First-principles data

CaSc3Ga4 (P4/mmm) was studied in DFT-r2SCAN, where its energy above hull equals 84 meV/atom, its cohesive energy equals 3.75 eV/atom, its states at Fermi level equals 0.43 per eV per atom, its unenhanced Sommerfeld coefficient equals 8.08 mJ/(mol K²) and its density equals 4.76 g/cm³.
Within PBEsol+DMFT, Zr2RuGe (P21/m) is found to have an electronic heat capacity coefficient γ of 4.812 mJ/(mol K²).
Within DFT-r2SCAN, Ca2MgBiN (P4/mmm) is found to have a vibrational entropy (50 K) of 16.5 J/(mol K), a vibrational entropy (100 K) of 49.5 J/(mol K), a vibrational entropy (200 K) of 108.5 J/(mol K), a vibrational entropy (298 K) of 151.5 J/(mol K), a vibrational entropy (600 K) of 234.0 J/(mol K) and a vibrational entropy (1000 K) of 296.5 J/(mol K).
Fe15Rh (Pm-3m) was studied in DFT-r2SCAN, where its energy above hull equals 3 meV/atom, its cohesive energy equals 4.75 eV/atom, its states at Fermi level equals 0.75 per eV per atom, its unenhanced Sommerfeld coefficient equals 28.2 mJ/(mol K²) and its density equals 8.18 g/cm³.
Within DFT-r2SCAN, BaAlSn (P-6m2) is found to have an energy above hull of 15 meV/atom, a cohesive energy of 3.53 eV/atom, a states at Fermi level of 0.45 per eV per atom, an unenhanced Sommerfeld coefficient of 3.15 mJ/(mol K²), a density of 4.81 g/cm³ and a formation energy with spin-orbit coupling of -0.563 eV/atom.
Within r2SCAN+rVV10, InGa2Sb3 (Cc) is found to have an isochoric heat capacity (50 K) of 59.4 J/(mol K), an isochoric heat capacity (100 K) of 106.8 J/(mol K), an isochoric heat capacity (200 K) of 136.2 J/(mol K), an isochoric heat capacity (298 K) of 143.4 J/(mol K), an isochoric heat capacity (600 K) of 148.2 J/(mol K) and an isochoric heat capacity (1000 K) of 148.8 J/(mol K).
Ti3SiC (Pnma) was studied in DFT-r2SCAN, where its energy above hull equals 0.0 meV/atom, its cohesive energy equals 6.14 eV/atom, its states at Fermi level equals 0.54 per eV per atom, its unenhanced Sommerfeld coefficient equals 6.35 mJ/(mol K²) and its density equals 4.54 g/cm³.
ZnMnAlS4 (Imma) was studied in DFT-r2SCAN, where its vibrational entropy (50 K) equals 11.9 J/(mol K), its vibrational entropy (100 K) equals 48.3 J/(mol K), its vibrational entropy (200 K) equals 125.3 J/(mol K), its vibrational entropy (298 K) equals 184.1 J/(mol K), its vibrational entropy (600 K) equals 298.2 J/(mol K) and its vibrational entropy (1000 K) equals 386.4 J/(mol K).
PdCoO2 delafossite (at 10 GPa) was studied in PBEsol+DMFT, where its electronic heat capacity coefficient γ equals 1.240 mJ/(mol K²). In the lab, PdCoO2 (R-3m) at ambient pressure shows a Sommerfeld coefficient of 1.28 mJ/(mol K²).
Rh2Pt (Immm) was studied in DFT-r2SCAN, where its energy above hull equals 2 meV/atom, its cohesive energy equals 5.54 eV/atom, its states at Fermi level equals 1.52 per eV per atom, its unenhanced Sommerfeld coefficient equals 10.77 mJ/(mol K²), its density equals 15.59 g/cm³ and its formation energy with spin-orbit coupling equals -0.027 eV/atom.
Hf2TaC2 (C2/c) was studied in DFT-r2SCAN, where its energy above hull equals 79 meV/atom, its cohesive energy equals 8.01 eV/atom, its states at Fermi level equals 0.32 per eV per atom, its unenhanced Sommerfeld coefficient equals 3.75 mJ/(mol K²), its density equals 13.08 g/cm³ and its formation energy with spin-orbit coupling equals -0.828 eV/atom.
Ge2Se3S (Cm) was studied in r2SCAN+rVV10, where its isochoric heat capacity (50 K) equals 54.6 J/(mol K), its isochoric heat capacity (100 K) equals 91.8 J/(mol K), its isochoric heat capacity (200 K) equals 126.6 J/(mol K), its isochoric heat capacity (298 K) equals 138.0 J/(mol K), its isochoric heat capacity (600 K) equals 146.4 J/(mol K) and its isochoric heat capacity (1000 K) equals 148.8 J/(mol K).